Computed values

[DFT (r2SCAN)] K3NCl6 in No. 12: V/N = 29.7 Å3/atom
[r2SCAN+U] HgCrF6 in No. 148: V/N = 13.5 Å3/atom; vs experiment: volume = 13.54 Å³/atom (diffraction)
[DFT (r2SCAN)] IrSn in P-62m: net spin moment = 0.00 μB per atom
[DFT (r2SCAN)] ErNb4C5 in P-1: bulk elastic modulus = 270 GPa
[DFT-PBEsol] L12 Pd3Au in Pm-3m: theoretical bandgap = 0.00 eV
[DFT (r2SCAN)] ThRu3C in Pm-3m: density = 12.18 g/cc, energy above the convex hull of competing phases = -37 meV per atom, cohesive energy (E_coh) = 6.79 eV per atom, DOS at the Fermi level = 0.38 per eV per atom
[DFT (r2SCAN)] USeS in No. 129 (remark: the crystal is unstable): −ΔE_rxn with H2O(s) = 0.53 eV per molecule
[r2SCAN+rVV10] Ir2Bi7I3 in Cm: density = 8.95 g/cc, energy above the convex hull of competing phases = 56 meV per atom, cohesive energy (E_coh) = 3.26 eV per atom
[linear response in r2SCAN] TiTaRu2 in No. 225: dimensionless e-ph coupling constant = 0.78
[DFT (r2SCAN)] HfNbC2 in P4/mmm: bulk resistivity at room temperature = 23.1 μΩ·cm
[DFT-PBE] rock-salt ScS in Fm-3m: density of states N(E) averaged over approximately EF ± 0.4 eV = 0.528 states/eV per atom
[DFT-PBEsol] WC-type NbN in No. 187, +2% biaxial strain in (11-20), no Poisson relaxation: density of states N(E) averaged over approximately EF ± 0.2 eV = 0.107 states/eV per atom, total energy per atom referenced to zero strain = 21.63 meV per atom, ⟨σ∥⟩ (tension positive) = 15.56 GPa
[DFT (r2SCAN)] Ti4B4H in Pmm2: E_form = -0.83 eV per atom
[anisotropic Eliashberg theory in r2SCAN] Li3Hg3Nb2O4 in No. 164: Tc within anisotropic Migdal-Eliashberg theory at the r2SCAN level = 0.6 K
[PET-OMAD-S (machine-learned potential)] ordered Cd0.5Mg0.5Te in No. 160: V/N = 33.8 Å3/atom
[DFT (LDA)] rocksalt InN: V/N = 12.4 Å3/atom; vs experiment: InN (P63mc): volume = 15.39 Å³/atom (diffraction)